When D88 pentamolybdenum trisilicide is calculated with DFT (r2SCAN), the EPC constant λ is 0.64, the proportion of the total e-ph coupling strength λ carried by the three lowest-lying branches is 12 %, the superconducting Tc is 4.3 K, the anisotropic Tc is 4.2 K, the Tc (McMillan) is 4.6 K and the Allen–Dynes Tc is 4.8 K. When SrRh2Sn2 (P4/nmm) is calculated with PBEsol + spin-orbit coupling, the EPC constant λ is 0.40, the proportion of the total e-ph coupling strength λ carried by the three lowest-lying branches is 40 %, the superconducting Tc is 0.16 K, the anisotropic Tc is 0.19 K, the Tc (McMillan) is 0.19 K and the Allen–Dynes Tc is 0.19 K. We ran DFT (r2SCAN) on Pt5InSi (P4/mmm) and found that its EPC constant λ is 0.30, its proportion of the total e-ph coupling strength λ carried by the three lowest-lying branches is 33 %, its superconducting Tc is 0.00 K, its anisotropic Tc is 0.00 K, its renormalized Sommerfeld coefficient γ0(1 + λep) is 9.5 mJ/(K² mol of formula units) and its electronic density of states N(EF) for both spin directions is 0.44 per eV per atom. We ran DFT (r2SCAN) on CaPd2P2 (I4/mmm) and found that its EPC constant λ is 0.47, its proportion of the total e-ph coupling strength λ carried by the three lowest-lying branches is 35 %, its superconducting Tc is 0.78 K, its anisotropic Tc is 1.1 K, its Tc (McMillan) is 0.91 K and its Allen–Dynes Tc is 0.93 K. As measured, it has an electron–phonon coupling constant of 0.46 (single crystal, by McMillan's formula) and a superconducting temperature of 1 K (by heat capacity, on a single crystal). When ScB4 (P4/mbm) is calculated with DFT (r2SCAN), the EPC constant λ is 0.35, the proportion of the total e-ph coupling strength λ carried by the three lowest-lying branches is 24 %, the superconducting Tc is 0.14 K, the anisotropic Tc is 0.13 K, the Tc (McMillan) is 0.16 K and the Allen–Dynes Tc is 0.16 K. When L12 VIr3 is calculated with DFT (r2SCAN), the EPC constant λ is 0.29, the proportion of the total e-ph coupling strength λ carried by the three lowest-lying branches is 22 %, the superconducting Tc is 0.00 K, the anisotropic Tc is 0.00 K, the renormalized Sommerfeld coefficient γ0(1 + λep) is 5.1 mJ/(K² mol of formula units) and the electronic density of states N(EF) for both spin directions is 0.42 per eV per atom. We ran DFT (r2SCAN) on A15 Nb3Te and found that its EPC constant λ is 0.62, its proportion of the total e-ph coupling strength λ carried by the three lowest-lying branches is 17 %, its superconducting Tc is 3.7 K, its anisotropic Tc is 3.9 K, its Tc (McMillan) is 4.0 K and its Allen–Dynes Tc is 4.1 K. In the lab, it shows a superconducting temperature of 2.5 K (A15). When ZrCu4Ag (F-43m) is calculated with DFT (r2SCAN), the EPC constant λ is 0.48, the proportion of the total e-ph coupling strength λ carried by the three lowest-lying branches is 23 %, the superconducting Tc is 1.0 K, the anisotropic Tc is 1.1 K, the Tc (McMillan) is 1.1 K and the Allen–Dynes Tc is 1.2 K.